Simulation summary

We ran r2SCAN+rVV10 on Ba<sub>2</sub>RhAu in P6<sub>3</sub>/mmc and found that its calculated energy band gap is 0.00 eV.
We ran DFT-HSE06 on a random alloy of Sr<sub>2</sub>V<sub>0.875</sub>Sn<sub>0.125</sub>O<sub>4</sub> in I4/mmm and found that its calculated energy band gap is 2.50 eV.
We ran AM05 on Hf2SnGeO8 in I-4m2 (+0.75% shear strain between [110] and [001]) and found that its calculated energy band gap is 3.23 eV.
We ran DFT-r2SCAN on Zr<sub>6</sub>C<sub>2</sub>O<sub>3</sub>N in C2/m and found that its calculated energy band gap is 0.00 eV.
We ran DFT-HSE06 on SrPdNpO6 in P-31c and found that its calculated energy band gap is 2.97 eV.
We ran rev-vdW-DF2 on Y<sub>2</sub>AuZn in Fm-3m and found that its calculated energy band gap is 0.00 eV.
We ran LAK on ordered HgSe<sub>0.4</sub>Te<sub>0.6</sub> in R3m and found that its calculated energy band gap is 0.00 eV.
When AcZnGeH in P3m1 is calculated with DFT-HSE06, the calculated energy band gap is 0.73 eV.
When CsK<sub>2</sub>BSe<sub>3</sub> in Pmmn is calculated with DFT-HSE06, the calculated energy band gap is 3.00 eV.
Experimentally, AgAlSe2 (I-42d) has a band gap of 2.7 eV (powder, diffuse reflectance). We ran DFT-HSE06 on chalcopyrite AgAlSe<sub>2</sub> and found that its calculated energy band gap is 2.31 eV.
When Ti<sub>2</sub>Cr<sub>4</sub>Zn<sub>3</sub>C<sub>3</sub> in C2/c is calculated with DFT-r2SCAN, the calculated energy band gap is 0.00 eV.
When Ba<sub>2</sub>CoPtN in P4/mmm (at 4 GPa) is calculated with DFT (LDA), the calculated energy band gap is 0.00 eV.
When Y5AuCu4 in P4/mmm is calculated with DFT-HSE06, the calculated energy band gap is 0.00 eV.
We ran DFT-r2SCAN on Pb2Zn3Se3Te2 in R3m and found that its calculated energy band gap is 0.51 eV.
We ran G0W0 with spin-orbit coupling on Cs<sub>2</sub>SnBr<sub>2</sub>Cl<sub>4</sub> in I4/mmm and found that its calculated energy band gap is 4.69 eV.
When ZnSnN<sub>2</sub> in Pmc2<sub>1</sub> is calculated with DFT-HSE06, the calculated energy band gap is 1.32 eV.
Experimentally, Ni2B (I4/mcm) has a band gap of 0 eV (metallic, no gap). When Ni2B in Pnma is calculated with DFT-r2SCAN, the calculated energy band gap is 0.00 eV.
When a random alloy of (In<sub>0.75</sub>La<sub>0.25</sub>)<sub>2</sub>O<sub>3</sub> in Ia-3 is calculated with DFT-HSE06, the calculated energy band gap is 2.99 eV.
When Li<sub>5</sub>CuO<sub>2</sub>S in P4/mmm is calculated with DFT-HSE06, the calculated energy band gap is 3.67 eV.
We ran DFT-PBEsol on LiZn2AlSe4 in I-4 and found that its calculated energy band gap is 1.95 eV.
When K<sub>2</sub>Tc<sub>3</sub>S<sub>6</sub> in C2/c is calculated with DFT-HSE06, the calculated energy band gap is 1.77 eV.
When PdSeF6 in R-3 is calculated with DFT-HSE06, the calculated energy band gap is 2.94 eV.
As measured, unstrained Cu (Fm-3m) has a band gap of 0 eV (a metal, no gap). When Cu (-2% uniaxial strain along [001]) is calculated with DFT-HSE06, the calculated energy band gap is 0.00 eV.
We ran r2SCAN+rVV10 on CsKLi<sub>4</sub>Sb<sub>2</sub> in Pmm2 and found that its calculated energy band gap is 1.14 eV.